{"formula": "NiPt2F11", "sg": "Ibam, No. 72", "xc": "r2SCAN+U+rVV10", "resistivity times mean free path along worst axis [×10⁻¹⁶ Ω m²]": 93.0, "spin polarisation of current [%]": -99}
{"formula": "Ag4Al5", "sg": "P-1, No. 2", "xc": "DFT-r2SCAN", "mean Bader charge (Ag) [e]": -0.75, "mean Bader charge (Al) [e]": 0.60}
{"formula": "ZrTiGe", "sg": "P-62m", "xc": "DFT-r2SCAN", "bulk modulus [GPa]": 138}
{"formula": "Co(IO3)2", "sg": "P21, No. 4", "xc": "DFT-r2SCAN", "sizes of spin moments (with spin-orbit coupling, Co) [μB]": 2.56, "net spin moment (with spin-orbit coupling) [μB per formula unit]": 3.00}
{"formula": "LaAu8Ga4", "sg": "I4/mmm, No. 139", "xc": "DFT-r2SCAN", "states at Fermi level with spin-orbit coupling [per eV per atom]": 0.34}
{"formula": "Na3MgCo2O6", "sg": "C2, No. 5", "xc": "r2SCAN+U", "energy above hull [meV/atom]": 0.0, "density [g/cm³]": 4.38}
{"formula": "orthorhombic Ba2SiO4", "xc": "DFT-HSE06", "calculated least direct gap [eV]": 6.42, "density [g/cm³]": 5.43, "energy above competing phases [meV/atom]": -67, "experiment": "density 5.4 g/cm³"}
{"formula": "SrY2O4", "sg": "Cmcm, No. 63", "xc": "DFT-r2SCAN", "calculated least direct gap [eV]": 3.72, "experiment": "SrY2O4 (Pnma): band gap 6.1 eV (vacuum-ultraviolet reflectance)"}
{"formula": "Ca2LaZn4", "sg": "Immm, No. 71", "xc": "DFT-r2SCAN", "mean Bader basin volume (Ca) [Å³]": 16.9, "mean Bader basin volume (La) [Å³]": 24.4, "mean Bader basin volume (Zn) [Å³]": 28.9}
{"formula": "LiH2AsO4", "sg": "Pna21, No. 33", "xc": "DFT-r2SCAN", "density [g/cm³]": 2.72, "energy above competing phases [meV/atom]": 5, "cohesive energy [eV/atom]": 4.02}
{"formula": "SrNi3ZnAl", "sg": "P2/m, No. 10", "xc": "HSE12s+SOC", "calculated band gap [eV]": 0.00}
{"formula": "La6As2P3Se", "sg": "C2/m, No. 12", "xc": "r2SCAN+rVV10", "volume [Å³/atom]": 28.3}